DFT results

crystal & space group & theory & result & measured \\
\hline
delafossite CuGaO2 & R-3m & PET-OMAD-S (machine-learned potential) & lowest optical phonon at the zone centre (negative if imaginary) 121.5 cm⁻¹; mean linear thermal expansion coefficient at 300 K 7.346 10⁻⁶/K; thermal expansion coefficient across the c axis at 300 K 10.98 10⁻⁶/K; thermal expansion coefficient along the c axis at 300 K 0.084 10⁻⁶/K; mean Grüneisen parameter at 300 K 1.140; heat capacity at constant pressure at 300 K 78.56 J/(mol K) & - \\
AgTlS & Pnma, orthorhombic & r2SCAN & lowest optical phonon at the zone centre (negative if imaginary) 24.75 cm⁻¹; mean linear thermal expansion coefficient at 300 K 19.86 10⁻⁶/K; mean Grüneisen parameter at 300 K 1.084; heat capacity at constant pressure at 300 K 73.92 J/(mol K); entropy at 298.15 K 154.32 J/(mol K) & standard entropy 136.7 J/(mol K) (298 K, EMF) \\
RuPt₂ & P-3m1, trigonal & PBEsol & lowest optical phonon at the zone centre (negative if imaginary) 78.30 cm⁻¹; mean linear thermal expansion coefficient at 300 K 7.922 10⁻⁶/K; thermal expansion coefficient across the c axis at 300 K 8.278 10⁻⁶/K; thermal expansion coefficient along the c axis at 300 K 7.209 10⁻⁶/K; mean Grüneisen parameter at 300 K 2.550; heat capacity at constant pressure at 300 K 75.72 J/(mol K) & - \\
ZrTe & P4/nmm & PBEsol & lowest optical phonon at the zone centre (negative if imaginary) 65.69 cm⁻¹; mean linear thermal expansion coefficient at 300 K 11.25 10⁻⁶/K; thermal expansion coefficient across the c axis at 300 K 9.010 10⁻⁶/K; mean Grüneisen parameter at 300 K 1.057; heat capacity at constant pressure at 300 K 48.32 J/(mol K); entropy at 298.15 K 74.30 J/(mol K) & - \\
MgYPdCu & F-43m & r2SCAN & lowest optical phonon at the zone centre (negative if imaginary) 79.41 cm⁻¹; mean linear thermal expansion coefficient at 300 K 17.02 10⁻⁶/K; mean Grüneisen parameter at 300 K 1.985; heat capacity at constant pressure at 300 K 100.36 J/(mol K); entropy at 298.15 K 163.48 J/(mol K) & - \\
Bi₂O₂Se & I4/mmm, tetragonal & PBEsol & lowest optical phonon at the zone centre (negative if imaginary) 54.73 cm⁻¹; mean linear thermal expansion coefficient at 300 K 16.52 10⁻⁶/K; thermal expansion coefficient across the c axis at 300 K 14.82 10⁻⁶/K; thermal expansion coefficient along the c axis at 300 K 19.91 10⁻⁶/K; mean Grüneisen parameter at 300 K 2.086; heat capacity at constant pressure at 300 K 115.70 J/(mol K) & linear thermal expansion coefficient 28.2 10⁻⁶/K (along c, 298 to 398 K, X-ray diffraction) \\
InAsO₄ & I4₁/amd, tetragonal & r2SCAN & lowest optical phonon at the zone centre (negative if imaginary) 71.02 cm⁻¹; mean linear thermal expansion coefficient at 300 K 4.912 10⁻⁶/K; mean Grüneisen parameter at 300 K 0.853; heat capacity at constant pressure at 300 K 110.70 J/(mol K); entropy at 298.15 K 117.18 J/(mol K) & InAsO4 (phase not stated): heat capacity 119.32 J/(mol K) (298 K) \\
Sc₃GaO & Pm-3m, cubic & PET-OMAD-S (machine-learned potential) & lowest optical phonon at the zone centre (negative if imaginary) 150.2 cm⁻¹; mean linear thermal expansion coefficient at 300 K 12.53 10⁻⁶/K; mean Grüneisen parameter at 300 K 1.759; heat capacity at constant pressure at 300 K 111.15 J/(mol K); entropy at 298.15 K 131.50 J/(mol K) & - \\
W3Cu & Pm-3n & PET-OMAD-S (machine-learned potential) & lowest optical phonon at the zone centre (negative if imaginary) 74.13 cm⁻¹; mean linear thermal expansion coefficient at 300 K 7.487 10⁻⁶/K; mean Grüneisen parameter at 300 K 2.149; heat capacity at constant pressure at 300 K 96.76 J/(mol K); entropy at 298.15 K 146.44 J/(mol K) & - \\
CdP2 & Pna21 & PBEsol & lowest optical phonon at the zone centre (negative if imaginary) 55.06 cm⁻¹; mean linear thermal expansion coefficient at 300 K 6.021 10⁻⁶/K; mean Grüneisen parameter at 300 K 0.719; heat capacity at constant pressure at 300 K 65.88 J/(mol K); entropy at 298.15 K 88.71 J/(mol K) & CdP2 (P43212): heat capacity 68.19 J/(mol K) (300 K) \\
Pb₂SSe & R-3m, rhombohedral & PBEsol & lowest optical phonon at the zone centre (negative if imaginary) 54.84 cm⁻¹; mean linear thermal expansion coefficient at 300 K 18.42 10⁻⁶/K; mean Grüneisen parameter at 300 K 2.100; heat capacity at constant pressure at 300 K 100.88 J/(mol K); entropy at 298.15 K 189.12 J/(mol K) & - \\
BaSrNF & R3m, rhombohedral & PBEsol & lowest optical phonon at the zone centre (negative if imaginary) 84.86 cm⁻¹; mean linear thermal expansion coefficient at 300 K 19.65 10⁻⁶/K; thermal expansion coefficient across the c axis at 300 K 18.29 10⁻⁶/K; thermal expansion coefficient along the c axis at 300 K 22.37 10⁻⁶/K; mean Grüneisen parameter at 300 K 1.536; heat capacity at constant pressure at 300 K 95.12 J/(mol K) & - \\
BeCdSn₂P₄ & I-4, tetragonal & PET-OMAD-S (machine-learned potential) & lowest optical phonon at the zone centre (negative if imaginary) 74.10 cm⁻¹; mean linear thermal expansion coefficient at 300 K 4.372 10⁻⁶/K; mean Grüneisen parameter at 300 K 0.555; heat capacity at constant pressure at 300 K 173.76 J/(mol K); entropy at 298.15 K 226.24 J/(mol K) & - \\
Sc₆Ga₂C & Fm-3m, cubic & r2SCAN & lowest optical phonon at the zone centre (negative if imaginary) 66.26 cm⁻¹; mean linear thermal expansion coefficient at 300 K 10.92 10⁻⁶/K; mean Grüneisen parameter at 300 K 1.337; heat capacity at constant pressure at 300 K 208.71 J/(mol K); entropy at 298.15 K 267.48 J/(mol K) & - \\
MgScPtAg & F-43m & PBEsol & lowest optical phonon at the zone centre (negative if imaginary) 83.41 cm⁻¹; mean linear thermal expansion coefficient at 300 K 14.12 10⁻⁶/K; mean Grüneisen parameter at 300 K 2.070; heat capacity at constant pressure at 300 K 98.36 J/(mol K); entropy at 298.15 K 151.12 J/(mol K) & - \\
MgZnO₂ & P-4m2, tetragonal & PBEsol & lowest optical phonon at the zone centre (negative if imaginary) 181.2 cm⁻¹; mean linear thermal expansion coefficient at 300 K 4.335 10⁻⁶/K; mean Grüneisen parameter at 300 K 0.642; heat capacity at constant pressure at 300 K 76.84 J/(mol K); entropy at 298.15 K 75.16 J/(mol K) & - \\
Lu₂PtPd & Fm-3m, cubic & r2SCAN & lowest optical phonon at the zone centre (negative if imaginary) 71.25 cm⁻¹; mean linear thermal expansion coefficient at 300 K 12.06 10⁻⁶/K; mean Grüneisen parameter at 300 K 2.123; heat capacity at constant pressure at 300 K 101.88 J/(mol K); entropy at 298.15 K 192.72 J/(mol K) & - \\
Ti₂N₂O & I4/mmm, tetragonal & PET-OMAD-S (machine-learned potential) & lowest optical phonon at the zone centre (negative if imaginary) 192.6 cm⁻¹; mean linear thermal expansion coefficient at 300 K 1.464 10⁻⁶/K; mean Grüneisen parameter at 300 K 0.356; heat capacity at constant pressure at 300 K 89.30 J/(mol K); entropy at 298.15 K 81.80 J/(mol K) & - \\
LiPdIn₂ & Fm-3m, cubic & PBEsol & lowest optical phonon at the zone centre (negative if imaginary) 124.1 cm⁻¹; mean linear thermal expansion coefficient at 300 K 19.38 10⁻⁶/K; mean Grüneisen parameter at 300 K 2.123; heat capacity at constant pressure at 300 K 97.84 J/(mol K); entropy at 298.15 K 151.12 J/(mol K) & - \\
Sr2HfAlO6 & Fm-3m & r2SCAN & lowest optical phonon at the zone centre (negative if imaginary) 94.76 cm⁻¹; mean linear thermal expansion coefficient at 300 K 7.701 10⁻⁶/K; mean Grüneisen parameter at 300 K 1.453; heat capacity at constant pressure at 300 K 204.7 J/(mol K); entropy at 298.15 K 221.6 J/(mol K) & - \\
Hf3C2N & I4/mmm & PBEsol & lowest optical phonon at the zone centre (negative if imaginary) 136.7 cm⁻¹; mean linear thermal expansion coefficient at 300 K 5.415 10⁻⁶/K; mean Grüneisen parameter at 300 K 1.637; heat capacity at constant pressure at 300 K 115.68 J/(mol K); entropy at 298.15 K 123.06 J/(mol K) & - \\
PtCuAl2 & Fm-3m & r2SCAN & lowest optical phonon at the zone centre (negative if imaginary) 107.4 cm⁻¹; mean linear thermal expansion coefficient at 300 K 13.51 10⁻⁶/K; mean Grüneisen parameter at 300 K 2.506; heat capacity at constant pressure at 300 K 94.92 J/(mol K); entropy at 298.15 K 131.96 J/(mol K) & - \\
MoAl & Fd-3m & PET-OMAD-S (machine-learned potential) & lowest optical phonon at the zone centre (negative if imaginary) 191.8 cm⁻¹; mean linear thermal expansion coefficient at 300 K 8.166 10⁻⁶/K; mean Grüneisen parameter at 300 K 1.845; heat capacity at constant pressure at 300 K 45.20 J/(mol K); entropy at 298.15 K 51.94 J/(mol K) & - \\
Hg₂Cd₂SeTe₃ & Fmm2, orthorhombic & PBEsol & lowest optical phonon at the zone centre (negative if imaginary) 24.79 cm⁻¹; mean linear thermal expansion coefficient at 300 K 4.424 10⁻⁶/K; mean Grüneisen parameter at 300 K 0.473; heat capacity at constant pressure at 300 K 195.28 J/(mol K); entropy at 298.15 K 396.48 J/(mol K) & - \\